Simulation summary

According to r2SCAN meta-GGA, Y3CuSe6 [P21/m] has a theoretical band gap of 0.92 eV. At the r2SCAN+D3(BJ) level, Ga<sub>4</sub>Al<sub>4</sub>TeSe<sub>7</sub> [P3m1] (ε<sub>biax</sub> = +1.5% in the (0001) plane) shows a theoretical band gap of 1.22 eV. According to an optimally tuned hybrid with spin-orbit coupling, orthorhombic SrHfO<sub>3</sub> [Pnma] (r²SCAN-relaxed geometry) has a theoretical band gap of 6.59 eV. When SrHfO3 (Pnma) is measured, the band gap is 6.1 eV (film, spectroscopic ellipsometry). At the HSE06 hybrid DFT level, Ga<sub>2</sub>Al<sub>4</sub>AsSb<sub>5</sub> [P3m1] shows a theoretical band gap of 0.92 eV.